Na3SbO4 in P2/c, holes
functional: HSE06+SOC
remark: The holes are so heavy that they may hop rather than move in bands, which the calculation assumes
peak relaxation-time-normalized power factor at 300 K: 19 ×10¹⁰ W/(m K² s)
peak relaxation-time-normalized power factor at 600 K: 17 ×10¹⁰ W/(m K² s)
peak relaxation-time-normalized power factor at 900 K: 16 ×10¹⁰ W/(m K² s)

orthorhombic niobium silicide NbSi in P2₁2₁2₁
functional: DFT (r2SCAN)
average volume per atom: 15.7 Å^3/atom

orthorhombic SnGeO₄ in Cmmm, Ge_Sn
functional: r2SCAN with HSE06 band edges
PL FWHM (300 K, electron capture, initial charge +1): 0.68 eV

cubic K2PtBr6 in Fm-3m, (110) surface, ending in 2 Br over K2PtBr2, from the bulk band edges
functional: hybrid DFT (HSE06)
surface electron affinity χ: 5.36 eV

tetragonal strontium orthogermanate in I4/mmm, +1% biaxial strain in the (001) plane
functional: hybrid DFT (HSE06)
calculated direct band gap: 4.924 eV

Rb6Si2O7 in P21/c
functional: DFT (r2SCAN)
average volume per atom: 19.1 Å^3/atom
experiment: volume 18.53 Å³/atom (diffraction)

double perovskite tricalcium tungstate
functional: SCAN
unit-cell parameter a: 5.513 angstrom
lattice constant b: 5.797 angstrom
c: 9.678 angstrom
β: 124.55 degrees
experiment: a = 5.546, b = 5.809 Å (powder X-ray diffraction, on the paper's own axes)

trigonal W₃MoTe₆Se₂ in P3m1, hole carriers
functional: r2SCAN+SOC
remark: The undoped crystal's own electrons and holes change the coefficient by 10 μV/K or more up to 10¹⁹ per cm³ at 300 K, up to 10¹⁹ at 600 K and up to 10²⁰ at 900 K, and the second set's often at heavier doping and lower temperature too. Those values, of which some even have their sign reversed, hang on the gap, and on giving electrons and holes the same relaxation time. r2SCAN usually makes a gap too narrow. HSE06 gives these bands a gap of 0.30 eV
thermoelectric power (TEP) at 300 K with doping of 1e+18 per cubic centimetre: 106 μV/K
thermoelectric power (TEP) at 300 K with doping of 1e+19 per cubic centimetre: 247 μV/K
thermoelectric power (TEP) at 300 K with doping of 1e+20 per cubic centimetre: 77 μV/K
thermoelectric power (TEP) at 300 K with doping of 1e+21 per cubic centimetre: 28 μV/K

monoclinic Sr₂ZnAsN in P2₁/m, at 300 K
functional: DFT (r2SCAN)
median vg of heat-carrying phonons along the direction of lowest κ: 1.6 km/s
κ-weighted median phonon lifetime for transport along the least conductive direction: 14 ps

orthorhombic yttrium rhodium silicide Y₃RhSi₃ in Pnma
functional: DFT (r2SCAN)
avg. Bader vol. (Y): 15.9 Å3
avg. Bader vol. (Rh): 23.6 Å3
avg. Bader vol. (Si): 22.8 Å3

Im-3m Mo(111) on P-3c1 Mg4Ta2O9(0001)
functional: r2SCAN+rVV10
closest atomic contact across the interface: 2.16 angstrom
interfacial dipole energy: 1.90 eV

triclinic lithium tungsten oxide Li₄WO₅ in P1̄, Va_O, site 2i at 0.28 0.01 0.25, in the growth that favours it most
functional: r2SCAN with HSE06 band edges
remark: further charges may be stable
defect formation energy ΔHD,q (q = +2, EF = EV): -5.76 eV
defect formation energy ΔHD,q (q = +1, EF = EV): -2.00 eV
defect formation energy ΔHD,q (q = 0, EF = EV): 2.31 eV

wurtzite lithium bromide in P6₃mc
functional: DFT (r2SCAN)
E_f: -1.74 eV/atom
experiment: LiBr (NaCl type, Fm-3m): formation enthalpy -83.9 kcal/mol (298 K)

Hf3ZrSe8 in R-3m
functional: r2SCAN+rVV10
average Hf Bader charge: 2.09 e
average Zr Bader charge: 2.04 e
average Se Bader charge: -1.04 e

orthorhombic potassium metaphosphate in Pnma
functional: DFT (r2SCAN)
hole effective mass along the b axis: 2.3 m₀
mh* (∥ c): 9.9 m₀
hole effective mass along the a axis: 15 m₀

LaLuO3 in Pnma
functional: DD-RSH-CAM
calculated DD-RSH-CAM band gap: 7.59 eV
experiment: optical gap 5.6 eV (perovskite)

monoclinic BaAgAuSiTe₄ in C2
functional: r2SCAN+SOC
remark: The undoped crystal's own electrons and holes change the coefficient by 10 μV/K or more up to 10¹⁸ per cm³ at 300 K, up to 10¹⁹ at 600 K and up to 10¹⁹ at 900 K, and the second set's often at heavier doping and lower temperature too. Those values hang on the gap, and on giving electrons and holes the same relaxation time. r2SCAN usually makes a gap too narrow. HSE06 gives these bands a gap of 0.44 eV
Seebeck coefficient S (undoped, DOS scattering, 300 K): -121 μV/K
Seebeck coefficient S (undoped, DOS scattering, 600 K): 19 μV/K
Seebeck coefficient S (undoped, DOS scattering, 900 K): 39 μV/K

Ta2Co3Ni2 in C2/m
functional: DFT (r2SCAN)
Ta-site μ_spin magnitude (incl. SOC): 0.17 μB
total spin magnetic moment with spin-orbit coupling: 2.87 μB per formula unit

cubic intermetallic MgYCu₄ in F4̄3m
functional: DFT (PBEsol)
compression modulus: 104 GPa

monoclinic strontium tantalum oxide Sr₃Ta₂O₈ in C2/c
functional: hybrid DFT (HSE06)
electronic dielectric constant: 3.35
refraction index: 1.83
birefringence Δn: 0.044
optical reflectivity at photon energies below Eg: 0.086
electronic dipole polarizability: 20.9 Å³ per formula unit

orthorhombic strontium oxide SrO₃ in Aea2
functional: DFT (r2SCAN)
calculated bandgap energy: 2.88 eV

tetragonal intermetallic ScTiIn₂ in P4/mmm
functional: DFT (r2SCAN)
optical reflectivity R at 450 nm: 47 %
optical reflectivity R at 550 nm: 47 %
optical reflectivity R at 633 nm: 46 %
optical reflectivity R at 650 nm: 47 %

thiospinel CoRh₂S₄ in Fd3̄m
functional: DFT (r2SCAN)
compression modulus: 106 GPa

monoclinic barium strontium palladium oxide BaSrPdO₃ in C2/m, conduction-band electrons
functional: HSE06+SOC
thermoelectric power (TEP) at 300 K with doping of 1e+18 per cubic centimetre: -583 μV/K
thermoelectric power (TEP) at 300 K with doping of 1e+19 per cubic centimetre: -387 μV/K
thermoelectric power (TEP) at 300 K with doping of 1e+20 per cubic centimetre: -202 μV/K
thermoelectric power (TEP) at 300 K with doping of 1e+21 per cubic centimetre: -43 μV/K

BN in F-43m, C on N's site next to S on N's site
functional: hybrid DFT (HSE06)
(+/0) defect level above the top of the valence band: 0.57 eV
(+/0) defect level below the bottom of the conduction band: 5.22 eV

rhombohedral Mg₂SeTe in R3̄m
functional: PET-MAD-S 1.6+D3(BJ) (machine-learned potential)
polycrystalline shear modulus in the Voigt-Reuss-Hill approximation: 39.89 GPa
Young's modulus (Voigt–Reuss–Hill average): 97.05 GPa
relative energy E_rel (reference: P3m1 structure): 14.85 meV atom⁻¹
Poisson's ratio from the Hill-averaged bulk and shear moduli: 0.216
longitudinal sound velocity vl (polycrystalline): 4.871 km/s
isotropic aggregate VS: 2.930 km/s

tetragonal intermetallic Sc₅ZrAu₄(110) surface in P4/mmm, 9.4 Å film
functional: hybrid DFT (HSE06)
calculated bandgap energy: 0.00 eV

C12H6O4S4 in P21/c
functional: r2SCAN+rVV10
energy above the convex hull: 358 meV atom⁻¹
atomisation energy per atom: 5.10 eV/atom
density: 1.83 g/cm³

double perovskite Sr₂FeIrO₆ in C2/m
functional: r2SCAN+U
partial DOS of Sr 4d states at EF per eV and Sr atom: 0.032
partial DOS of Fe 3d states at EF per eV and Fe atom: 0.17
partial DOS of Ir 5d states at EF per eV and Ir atom: 1.13
partial DOS of O 2p states at EF per eV and O atom: 0.14

monoclinic Ba₂(CN₂)BrCl in Cm
functional: r2SCAN+rVV10
calculated minimum direct band gap: 4.45 eV

cubic intermetallic BaRuIn₃ in Pm3̄m
functional: DFT (r2SCAN)
optical reflectivity R at 450 nm: 43 %
optical reflectivity R at 550 nm: 46 %
optical reflectivity R at 633 nm: 48 %
optical reflectivity R at 650 nm: 47 %

cubic sodium cadmium fluoride Na₂CdF₆ in Fm3̄m
functional: DFT (LDA)
lowest optical-branch frequency at the BZ center (negative for an imaginary mode): -118.4 cm-1